Cu4 Ho3 Si4 (Immm) by r2SCAN => ΔE_hull 0.0 meV atom⁻¹, Fermi-level density of states 0.20 per eV per atom, bare electronic specific heat coefficient γ 5.2 mJ/(mol K²), crystal density 7.92 g/cc
Mo2NiRh9 (P-1) by r2SCAN => ΔE_hull 84 meV atom⁻¹, crystal binding energy relative to isolated atoms 5.51 eV/atom, Fermi-level density of states 1.04 per eV per atom, bare electronic specific heat coefficient γ 29.4 mJ/(mol K²), crystal density 11.84 g/cc
MgPt2Cu (Cmmm) by r2SCAN => ΔE_hull 33 meV atom⁻¹, crystal binding energy relative to isolated atoms 4.79 eV/atom, Fermi-level density of states 0.34 per eV per atom, bare electronic specific heat coefficient γ 3.24 mJ/(mol K²), crystal density 13.85 g/cc, SOC-corrected formation energy -0.513 eV/atom
As1 U1 (R-3m) by r2SCAN => ΔE_hull 0.0 meV atom⁻¹, crystal binding energy relative to isolated atoms 5.37 eV/atom, Fermi-level density of states 0.57 per eV per atom, bare electronic specific heat coefficient γ 2.70 mJ/(mol K²), crystal density 10.12 g/cc, SOC-corrected formation energy -1.196 eV/atom; vs expt.: As1 U1 (Fm-3m): cohesive energy = 1046 kJ/mol (heats of formation), Sommerfeld coefficient = 53.2 mJ/(mol K²), formation enthalpy = -234.3 kJ/mol (298.15 K, National Bureau of Standards selected thermochemical value); As1 U1 (face-centred cubic, Fm-3m): density = 10.77 g/cm³